First-principles data

When bulk ScAu2Al (Fm-3m) is measured, the band gap is 0 eV (a metal, no gap).
Q: What does DFT-r2SCAN give for the (110) surface of ScAu2Al (Fm-3m) (6.9 Å film)?
A: The theoretical band-gap energy is 0.00 eV.

Q: What does HISS give for ordered HgBr$_{1.5}$I$_{0.5}$ (Pmm2, no. 25)?
A: The theoretical band-gap energy is 2.36 eV.